First-principles data

Compound  Symmetry  Method  V/N [Å^3/atom]  measured
NbNi$_{2}$Cu  I4/mmm  HSE  12.4  -
NiC$_{2}$N$_{4}$H$_{2}$  Pnnm  r²SCAN  10.1  volume 10.16 Å³/atom (293 K, diffraction)
Li$_{3}$P  Pm$\bar{3}$n  vdW-DF2  13.8  Li3P (P63/mmc): volume 14.63 Å³/atom (167 K, diffraction)
Sc$_{3}$MgN  Pm$\bar{3}$m  r²SCAN  18.4  -